Calculated properties

crystal  symmetry  case  theory  remark  mean atomic volume [Å^3/atom]  experimental value
trigonal Zr₂TiVS₈  P3̄m1, #164  at a pressure of 2 GPa  DFT-LDA  -  17.9  -
monoclinic Ca₂Mg₅Si₈O₂₂(OH)₂  C2/m, #12  -  r2SCAN meta-GGA  -  11.1  volume 11.04 Å³/atom (diffraction)
triclinic C₁₃H₅ClO₉Ru₃  P1̄, #2  -  r2SCAN+rVV10  -  13.6  -
cubic HgO₂  Pa3̄, #205  -  r2SCAN meta-GGA  -  13.8  HgO2 (Pbca): volume 14.62 Å³/atom (diffraction)
orthorhombic Cu₂CdTiS₂Se₂  Fmm2, #42  -  PET-OMat-S+D3(BJ) (machine-learned potential)  -  21.2  -
Nb2Si  Pnma  -  r2SCAN meta-GGA  -  16.5  -
orthorhombic Ca₅Pd₆Ag  Immm, #71  -  r2SCAN meta-GGA  -  20.2  -
hexagonal BaCu₂Ga₃  P6/mmm, #191  -  r2SCAN meta-GGA  -  18.8  -
rhombohedral Hg₂Mn₃S₂Te₃  R3m, #160  -  r2SCAN meta-GGA  not the ground state  29.3  -
tetragonal AgZn₂GaSe₄  I4̄2m, #121  -1.2% uniaxial deformation along [110]  Hartree-Fock  -  26.3  -
tetragonal VRhAl₂  P4/mmm, #123  -  r2SCAN meta-GGA  -  14.0  -
VRh6Pd  P4/mmm  -  r2SCAN meta-GGA  -  13.7  -